DFT results

Formula  Space group  measured  Theory  Result
TiTaC2  R-3m  -  r²SCAN  total e–ph coupling constant 0.53; Σλ_ν/λ for the three lowest phonon branches (ν = 1–3) 38 %; critical temperature for superconductivity 3.1 K; anisotropic superconducting transition temperature 3.4 K; Tc (McMillan) 3.8 K; T_c^AD 3.9 K
Zr2NiP  P21/m  -  r²SCAN  total e–ph coupling constant 0.36; Σλ_ν/λ for the three lowest phonon branches (ν = 1–3) 19 %; critical temperature for superconductivity 0.13 K; anisotropic superconducting transition temperature 0.14 K; Tc (McMillan) 0.15 K; T_c^AD 0.15 K
Ga3Mg4La  P4/mmm, no. 123  -  r²SCAN  total e–ph coupling constant 0.26; Σλ_ν/λ for the three lowest phonon branches (ν = 1–3) 21 %; critical temperature for superconductivity 0.00 K; anisotropic superconducting transition temperature 0.00 K; renormalized Sommerfeld coefficient γ_0(1 + λ_ep) 7.5 mJ/(K² mol of formula units); spin-summed density of states at the Fermi energy 0.32 per eV per atom
FeNi7  Fm-3m  -  GGA-PBEsol  λ_ep (minority spin) 0.30; minority-spin transport electron-phonon coupling constant 0.32
InPdPt2  P4/mmm, no. 123  -  r²SCAN  total e–ph coupling constant 0.39; Σλ_ν/λ for the three lowest phonon branches (ν = 1–3) 55 %; critical temperature for superconductivity 0.14 K; anisotropic superconducting transition temperature 0.22 K; Tc (McMillan) 0.16 K; T_c^AD 0.16 K
Rh2NdP2  P4/nmm, no. 129  -  r²SCAN  total e–ph coupling constant 0.55; Σλ_ν/λ for the three lowest phonon branches (ν = 1–3) 17 %; superconducting critical temperature T_c in the absence of 4f moments 2.3 K; T_c (anisotropic gap, no 4f moments) 3.2 K; McMillan T_c neglecting 4f magnetic moments 2.6 K; Allen-Dynes superconducting critical temperature in the absence of 4f moments 2.7 K
PtLaGe  I41md, no. 109  electron–phonon coupling constant = 0.67 (tetragonal LaPtSi-type, ordered ternary variant of alpha-ThSi2, by McMillan's formula, specific heat and Tc), superconducting temperature = 3.4 K  PBEsol + spin-orbit coupling  total e–ph coupling constant 0.86; Σλ_ν/λ for the three lowest phonon branches (ν = 1–3) 39 %; critical temperature for superconductivity 4.3 K; anisotropic superconducting transition temperature 4.5 K; Tc (McMillan) 4.5 K; T_c^AD 4.7 K
Ti5As3  Pnma, no. 62  -  GGA-PBEsol  total e–ph coupling constant 0.61; Σλ_ν/λ for the three lowest phonon branches (ν = 1–3) 9 %; critical temperature for superconductivity 3.2 K; anisotropic superconducting transition temperature 3.2 K; Tc (McMillan) 3.5 K; T_c^AD 3.6 K
Nb2AlC MAX phase  P63/mmc  superconducting temperature = 0.44 K (roughly)  r²SCAN  total e–ph coupling constant 0.35; Σλ_ν/λ for the three lowest phonon branches (ν = 1–3) 20 %; critical temperature for superconductivity 0.14 K; anisotropic superconducting transition temperature 0.16 K; Tc (McMillan) 0.15 K; T_c^AD 0.16 K
CoNiSi4  P4/mmm  -  r²SCAN  total e–ph coupling constant 0.22; Σλ_ν/λ for the three lowest phonon branches (ν = 1–3) 32 %; critical temperature for superconductivity 0.00 K; anisotropic superconducting transition temperature 0.00 K; renormalized Sommerfeld coefficient γ_0(1 + λ_ep) 3.0 mJ/(K² mol of formula units); spin-summed density of states at the Fermi energy 0.17 per eV per atom
LaRu2Ge2  I4/mmm  -  r²SCAN  total e–ph coupling constant 0.25; Σλ_ν/λ for the three lowest phonon branches (ν = 1–3) 34 %; critical temperature for superconductivity 0.00 K; anisotropic superconducting transition temperature 0.00 K; renormalized Sommerfeld coefficient γ_0(1 + λ_ep) 5.5 mJ/(K² mol of formula units); spin-summed density of states at the Fermi energy 0.37 per eV per atom
NiZr2AsP  P63/mmc, no. 194  -  r²SCAN  total e–ph coupling constant 0.19; Σλ_ν/λ for the three lowest phonon branches (ν = 1–3) 22 %; critical temperature for superconductivity 0.00 K; anisotropic superconducting transition temperature 0.00 K; renormalized Sommerfeld coefficient γ_0(1 + λ_ep) 2.3 mJ/(K² mol of formula units); spin-summed density of states at the Fermi energy 0.16 per eV per atom